1. CoFe5Ti6 (Cmmm): r²SCAN magnetization 0.080 T, spin polarization at EF 53 %
2. VRu2O4F2 (Pc): r2SCAN+U heat of formation -1.86 eV/atom
3. LiMnSb (P4/nmm): AM05 largest local spin magnetic moment μ_spin 3.944 Bohr magnetons
4. B14Se5 (Cmcm): r2SCAN+rVV10 heat of formation -0.18 eV/atom
5. SrDySi4N7 (P63mc): r²SCAN me* (DOS) 0.47 mₑ, electron effective density of states (Nc) at 300 K 8.2e+18 cm⁻³, splitting between the lowest and second-lowest conduction bands 0.19 eV, mh 1.9 mₑ, m*_DOS,h 5.0 mₑ, 300 K effective density of valence-band states NV 2.8e+20 cm⁻³
6. PuTe (Fm-3m): r2SCAN+rVV10 magnetization M 0.00 μ_B/atom
7. AlFeRh2 (P4/mmm): r²SCAN reflectance at 450 nm 56 %, reflectance at 550 nm 57 %, reflectance at 633 nm 58 %, reflectance at 650 nm 58 %
8. TeO2 (Ima2): HSE volume per atom 17.4 Å3/atom [experimental value: TeO2 (P41212): volume 14.70 Å³/atom (diffraction)]